Task: estimate the band alignment in G0W0 (on r2SCAN's bands) result for a (001)-oriented surface of barium strontium beryllium nitride BaSrBe4N4 (space group P4/mbm).
Answer: surface ionisation energy by G0W0 2.37 eV and surface electron affinity by G0W0 at the most stable face -0.68 eV

Q: What does HSE06 with spin–orbit coupling give for electrons in Ba2Zn3As2O2 (space group I4/mmm)?
A: The highest power factor over relaxation time (300 K) is 4.4 ×10¹⁰ W/(m K² s), the highest power factor over relaxation time (600 K) is 12 ×10¹⁰ W/(m K² s) and the highest power factor over relaxation time (900 K) is 20 ×10¹⁰ W/(m K² s).

Task: estimate the HSE06 result for orthorhombic CuFe2S3.
Answer: calculated least direct gap 1.98 eV

Task: estimate the r²SCAN result for the Li-Mg-Pt-Zn compound Li4MgPt2Zn (space group P-4m2).
Answer: field gradient Vzz (Mg) -0.22 ×10²¹ V/m², field gradient's asymmetry (Mg) 0.00, quadrupole coupling size (Mg) 1.04 MHz, highest NQR line (Mg) 0.311 MHz, field gradient Vzz (Zn) 0.13 ×10²¹ V/m² and field gradient's asymmetry (Zn) 0.00

Task: estimate the r²SCAN result for the (10-11) GaAl(BO3)2 surface (space group R-3) (outermost layer half a layer of Ga, subsurface O).
Answer: outer atoms move out from slab middle (Ga) 0.00 Å

Q: What does PBEsol+D3(BJ) give for MgSiO3 (space group Pmma)?
A: The volume is 10.4 Å³/atom.
When MgSiO3 (Pbca) is measured, the volume is 10.42 Å³/atom (diffraction).

Task: estimate the r2SCAN+rVV10 result for the cesium rubidium indium chloride CsRbIn2Cl4 (space group P2/m).
Answer: energy above hull 126 meV/atom, cohesive energy 3.11 eV/atom and density 3.50 g/cm³

Q: What does r2SCAN+rVV10 shifted to the HSE06 gap give for (C10H10N2I)(PF6) (space group C2/m)?
A: The refractive index at 589 nm (along b) is 1.48, the refractive index at 589 nm (at 29° from c) is 1.72 and the refractive index at 589 nm (at 14° from a) is 1.92.